Computed values

formula, space group, system, experiment, method, remark, result
LaMgRhIn3, Pmma, -, -, DFT (r2SCAN), -, unscreened plasma energy of free electrons 3.53 eV; least unscreened plasma energy over polarisations 3.44 eV; lowest plasmon 12.33 eV; plasmonic quality −ε1/ε2 at 633 nm 0.06; sunlight absorbed by an opaque piece 43 %; daylight through a 10 nm film 20 %
stibnite Sb2S3, Pnma, -, "smallest direct gap = 1.72 eV (single crystal, optical absorption)", SCAN, -, calculated least direct gap 1.56 eV
KBi2SbO6, R3, -, -, DFT (r2SCAN), -, energy above hull 80 meV/atom; cohesive energy 3.96 eV/atom; density 7.12 g/cm³; formation energy with spin-orbit coupling -1.354 eV/atom
LiTaTe2, P63/mmc, -, -, SevenNet-0 (machine-learned potential), -, shear modulus (Hill average) 18.46 GPa; Young's modulus (Hill average) 49.35 GPa; elastic constant C11 76.98 GPa; elastic constant C12 44.04 GPa; elastic constant C13 34.62 GPa; elastic constant C33 73.90 GPa
La2RhIrAl4, Amm2, -, -, DFT (r2SCAN), -, bulk modulus 83 GPa
CSe2, P4_2/mnm, "p = 3 GPa, P41212 before relaxation", -, rVV10, -, volume 24.4 Å³/atom
Mg4Rh2GeSi, P-6m2, -, -, DFT (r2SCAN), -, elastic constant (C11) 222 GPa; elastic constant (C12) 105 GPa; elastic constant (C13) 42.8 GPa; elastic constant (C33) 124 GPa; elastic constant (C44) 64.1 GPa
Eu2Cu(SO4)2(TeO3)2, P-1, -, -, DFT (r2SCAN), -, elastic constant (C45) 7.0 GPa; elastic constant (C46) -6.0 GPa; elastic constant (C56) 0.3 GPa
Y5Pt2, C2/c, -, -, DFT (r2SCAN), -, bulk modulus 64 GPa
Zr5Ge2Te, I4/mcm, -, -, DFT (r2SCAN), -, permittivity at 633 nm (ε1) 3.1; permittivity at 633 nm (ε2) 18
Rh3In, I4/mmm, -, -, DFT (r2SCAN), -, phonon-limited resistivity at 300 K 48.1 μΩ cm
Ba3LaPt2O9, C2/c, -, -, DFT (r2SCAN), -, magnetisation 0.049 T; spin polarisation at Fermi level -83 %
YCo2CmO6, Pmc2_1, -, -, r2SCAN+U, -, mean electron mass 1.20 m_e
Cr4Se3S3, R3, -, -, DFT (r2SCAN), -, volume 18.7 Å³/atom
TlMn2O4, C2/c, -, -, r2SCAN+U, -, "electrons per atom (filled shells, O 2p) 5.1; band centre from the Fermi level (filled shells, O 2p) -4.25 eV"
Sc2InS, R3m, applied [0001]–[1-100] shear of +2.25%, -, N12, -, density of states within about 0.2 eV of the Fermi level 0.557 states/eV per atom; mean Fermi velocity 3.480 10⁵ m/s; energy relative to the unstrained cell 1.849 meV/atom; shear stress 1.325 GPa
Ta4NbIr5, P4/mmm, -, -, DFT (r2SCAN), -, calculated band gap 0.00 eV
ZrMn2Be3, P6/mmm, (10-10) face, -, DFT (r2SCAN), -, surface energy 2.19 J/m2
half-Heusler TbNiSb, -, holes, -, hybrid DFT (HSE06), -, Seebeck coefficient at 900 K (doping 1e+18 per cm³) 73 μV/K; Seebeck coefficient at 900 K (doping 1e+19 per cm³) 208 μV/K; Seebeck coefficient at 900 K (doping 1e+20 per cm³) 203 μV/K; Seebeck coefficient at 900 K (doping 1e+21 per cm³) 72 μV/K
SrY2Ir2, I4/mmm, -, -, DFT (r2SCAN), -, nearest neighbours (Ir–Ir) 2.55 Å; nearest neighbours (Y–Ir) 2.87 Å; nearest neighbours (Sr–Ir) 3.54 Å
AgInS2, Pna21, "(100) surface, 14.0 Å film", "bulk AgInS2 (Pna21): band gap = 1.98 eV (300 K, polarized electroreflectance)", HSEsol, -, calculated smallest direct gap 1.697 eV
Tl3TaSe4, I-43m, -, -, r2SCAN and r2SCAN+rVV10, signs depend on the cell's orientation, ions' part of the Pockels coefficient (r41) 0.66 pm/V
Ti3AlC, Pm-3m, -, -, N12, -, lowest optical phonon at the zone centre (negative if imaginary) 276.7 cm⁻¹
Ni2RhPd, I4/mmm, -, -, DFT (r2SCAN), -, interband ε2 (3 eV) 12; interband ε2 (5 eV) 4.7
C40 TaSi2, -, -, -, PET-MAD-S 1.6 (machine-learned potential), -, lowest optical phonon at the zone centre (negative if imaginary) 119.9 cm⁻¹
zinc blende GeSi, F-43m, substitutional Ca impurity at the Ge site (Ca_Ge), -, r2SCAN with HSE06 band edges, further charges may be stable, emission width at 300 K (electron capture at charge 0) 0.23 eV
ScPt on ZnO(0001), -, -, -, r2SCAN with HSE06 band edges, this method failed its lab check, electron barrier -0.95 eV; hole barrier 3.45 eV
KYTeSe, R3m, -, -, r2SCAN+rVV10 shifted to the HSE06 gap, -, refractive index at 589 nm (across c) 2.68; refractive index at 589 nm (along c) 2.44
SrZn3In, I4mm, -, -, DFT (r2SCAN), -, shear modulus 21.1 GPa; Young's modulus 55.8 GPa; Poisson ratio 0.32; density 6.01 g/cm³; hydrostatic bulk modulus 52.8 GPa; universal anisotropy index 0.63
Ba3Mo2O6N2, R-3m, -, -, DFT (r2SCAN), -, r2SCAN gap without the coupling 3.45 eV
hexagonal La2O3, P-3m1, vacancy of O next to a vacancy of O, -, hybrid DFT (HSE06), another spin is within 0.1 eV, net spin moment (charge +2) 2 μB
Na5Li3Cl8, R-3m, -, -, DFT (r2SCAN), -, electron density of states mass 0.43 m_e; effective density of conduction states at 300 K 7.2e+18 per cm³; distance to the next conduction band 1.30 eV; hole mass 2.9 m_e; hole density of states mass 7.7 m_e; effective density of valence states at 300 K 5.4e+20 per cm³